* monoclinic C$_{4}$H$_{14}$N$_{2}$O$_{6}$S$_{2}$Zn (C2/c, No. 15): r²SCAN+rVV10 mean N Bader volume 13.4 Å³, mean H Bader volume 5.0 Å³, mean Zn Bader volume 10.8 Å³, mean C Bader volume 8.2 Å³, mean O Bader volume 16.8 Å³, mean S Bader volume 13.8 Å³
* NaPbCrCl6 (P-31c): r²SCAN+U+rVV10 Weiss temperature 2.4 K
* tetragonal HfMnRh$_{4}$Zn$_{2}$ intermetallic (P4/mmm, No. 123): r²SCAN + SOC magneto-crystalline anisotropy energy density K$_{MCA}$ 0.80 MJ/m³, magnetic anisotropy ΔE 0.57 meV per magnetic atom
* monoclinic Mg$_{2}$HgTe$_{3}$ (magnesium mercury telluride) (Cc, No. 9), interstitial hydrogen atom: DD-RSH-CAM (-1/+1) CTL above the VBM 1.51 eV, (-1/+1) CTL below the CBM 1.05 eV
* tetragonal Sc$_{2}$MgGa$_{9}$ intermetallic (P4/mmm, No. 123): r²SCAN Sc 3d contribution to N(E$_{F}$) in states per eV per Sc atom 0.57, Ga 4s contribution to N(E$_{F}$) in states per eV per Ga atom 0.13, Ga 4p contribution to N(E$_{F}$) in states per eV per Ga atom 0.26
* triclinic MnFe$_{3}$Sb$_{2}$(PO$_{4}$)$_{6}$ (P1, No. 1): r²SCAN+U electron m* at 3° relative to [101] 3.1 mₑ, conduction-band effective mass along the [10$\bar{1}$] axis 4.0 mₑ
* monoclinic MgPtAu$_{2}$O$_{4}$ (magnesium platinum gold oxide) (P2/m, No. 10): r²SCAN energy separation between the two highest valence bands 0.66 eV
* monoclinic C$_{6}$H$_{8}$KNO$_{4}$ (C2/c, No. 15): r²SCAN+rVV10 hole effective mass at 10 degrees from the crystallographic c direction 29 mₑ, hole effective mass along b 45 mₑ
* orthorhombic YScNi$_{2}$Al intermetallic (Imm2, No. 44): r²SCAN ε′(633 nm) -2.6, imaginary relative permittivity (2nk) at 633 nm 17
* cubic NiCu$_{3}$ intermetallic (Pm$\bar{3}$m, No. 221): DFT-LDA electronic DOS in a window of about ±0.2 eV centered on the Fermi energy 0.494 states/eV per atom, mean carrier speed at the Fermi energy 4.626 10⁵ m/s
* orthorhombic ordered Hg$_{0.5}$Zn$_{0.5}$Se (Pna2$_{1}$, No. 33), zinc vacancy defect: r²SCAN+rVV10 with HSE06 band edges number of unpaired electrons (q = +2) 0.00, number of unpaired electrons (q = 0) 0.00, number of unpaired electrons (q = -1) 1, number of unpaired electrons (q = -2) 0.00
* C36H20Fe4O12P2S2 (P-1): r²SCAN+rVV10 mean Fe Bader volume 10.1 Å³, mean H Bader volume 6.3 Å³, mean C Bader volume 11.2 Å³, mean P Bader volume 13.5 Å³, mean O Bader volume 20.2 Å³, mean S Bader volume 21.6 Å³
* monoclinic PdPt$_{2}$Br$_{6}$ (palladium platinum bromide) (C2/c, No. 15): r²SCAN+rVV10 NN Pt–Br separation 2.42 Å, NN Pd–Br separation 2.46 Å
* cubic K$_{3}$AgMo$_{4}$O$_{12}$ (potassium silver molybdenum oxide) (Im$\bar{3}$m, No. 229): r²SCAN formation energy per atom -2.07 eV/atom
* trigonal Ga$_{3}$B$_{2}$SbN$_{3}$As$_{3}$ (P31m, No. 157): LAK electronic DOS in a window of about ±0.4 eV centered on the Fermi energy 0.200 states/eV per atom
* Fe3Sn6Ge (C2/m): r²SCAN bulk modulus K 53 GPa
* orthorhombic lithium metagallate (Pna2$_{1}$, No. 33): Boltzmann equation in the hybrid HSE06 wave-like tunneling fraction of κ$_{L}$ at 300 K from the Boltzmann transport equation with HSE06 1.07 %, ratio of largest to smallest principal lattice thermal conductivity at 300 K from the phonon Boltzmann equation at the HSE06 level 1.15, smallest eigenvalue of κ$_{lat}$ (HSE06, phonon BTE, T = 300 K) 18.18 W m⁻¹ K⁻¹, mean frequency-normalised phonon linewidth at 300 K from HSE06 Boltzmann transport 1.00 %, κ$_{l}$,avg (HSE06, T = 300 K) 19.58 W m⁻¹ K⁻¹ [experiment: thermal conductivity 17 W/(m K) (single crystal, 295 K, 3-omega)]
* beta-gallium sesquioxide, pair made of a carbon-for-oxygen substitution and a silicon-for-gallium substitution: HSE pair binding energy (E$_{F}$ at the CBM, isolated defects minus complex) 0.90 eV, pair binding energy (neutral defects, isolated defects minus complex) 1.02 eV
* Ga4NAs2Bi (R3m): AM05 theoretical E$_{gap}$ 0.00 eV
* orthorhombic KGd$_{2}$CuS$_{4}$ (potassium gadolinium copper sulfide) (Cmcm, No. 63): r²SCAN highest spin moment in any atom-centred sphere 6.95 Bohr magnetons, ΔE (lowest non-altermagnetic order minus lowest altermagnetic order) -3.3 meV per magnetic atom
* rhombohedral ScIr$_{3}$Si$_{7}$ (scandium iridium silicide) (R$\bar{3}$c, No. 167): r²SCAN (remark: may be too low, without LO-TO splitting) phonon cut-off frequency ν$_{max}$ 471 1/cm
* monoclinic ScMo$_{5}$ intermetallic (C2/m, No. 12): MACE-MPA-0 (machine-learned potential) average volume per atom 16.4 Å³/atom
* tetragonal AgCuIn$_{2}$S$_{4}$ (silver copper indium sulfide) (I$\bar{4}$2m, No. 121), copper on the silver site, in the growth that favours it most: r²SCAN with HSE06 band edges defect formation energy at mid-gap 0.03 eV
* hexagonal La$_{2}$Mn$_{3}$Cu$_{9}$P$_{7}$ (lanthanum manganese copper phosphide) (P$\bar{6}$, No. 174): r²SCAN stiffness matrix element C$_{11}$ 195 GPa, stiffness matrix element C$_{12}$ 71.7 GPa, stiffness matrix element C$_{13}$ 70.3 GPa, stiffness matrix element C$_{33}$ 206 GPa, stiffness matrix element C$_{44}$ 52.5 GPa
* hexagonal perovskite Ba$_{3}$MgSb$_{2}$O$_{9}$, mobile electrons: r²SCAN + SOC thermopower S with 1e+18 carriers/cm³ at 900 K -526 μV K⁻¹, thermopower S with 1e+19 carriers/cm³ at 900 K -329 μV K⁻¹, thermopower S with 1e+20 carriers/cm³ at 900 K -148 μV K⁻¹
* tetragonal RuIrCu intermetallic (P4/nmm, No. 129): rSCAN electronic DOS in a window of about ±0.2 eV centered on the Fermi energy 0.731 states/eV per atom
* rhombohedral Nb$_{3}$Mo$_{3}$AgAl intermetallic (R3, No. 146), neutral silver on the molybdenum site, 32-atom cell, from the pure elements: r²SCAN+D3(BJ) ΔE$_{f}$ 0.53 eV
* Ag2NOF7 (P21): r²SCAN+rVV10 G-modulus 11 GPa, Young's modulus 30 GPa
* monoclinic Ta$_{5}$NbIr$_{4}$Pt$_{2}$Al$_{4}$Sb$_{2}$ (C2, No. 5): r²SCAN formation energy per atom -0.69 eV/atom
* cubic ordered Mg$_{0.25}$Zn$_{0.75}$S (P$\bar{4}$3m, No. 215), sulfur vacancy defect, in the growth that favours it most: r²SCAN with HSE06 band edges formation energy in the +2 charge state with the Fermi level at the valence band maximum -1.42 eV, formation energy in the +1 charge state with the Fermi level at the valence band maximum 0.67 eV, formation energy in the 0 charge state with the Fermi level at the valence band maximum 2.37 eV, formation energy in the -1 charge state with the Fermi level at the valence band maximum 5.44 eV, formation energy in the -2 charge state with the Fermi level at the valence band maximum 8.89 eV
* ZnSiN$_{2}$(010)/CdP$_{2}$(100): r²SCAN+rVV10 W$_{sep}$ 1.25 J/m2, shortest nearest-neighbor distance across the interface 2.26 Å, interfacial dipole 1.10 eV
* triclinic ordered Ge$_{0.0625}$Si$_{0.9375}$ (P1, No. 1): r²SCAN stiffness matrix element C$_{44}$ 80.8 GPa, stiffness matrix element C$_{55}$ 80.8 GPa, stiffness matrix element C$_{66}$ 52.6 GPa, stiffness matrix element C$_{14}$ 0.0 GPa, stiffness matrix element C$_{15}$ 0.0 GPa, stiffness matrix element C$_{16}$ 0.0 GPa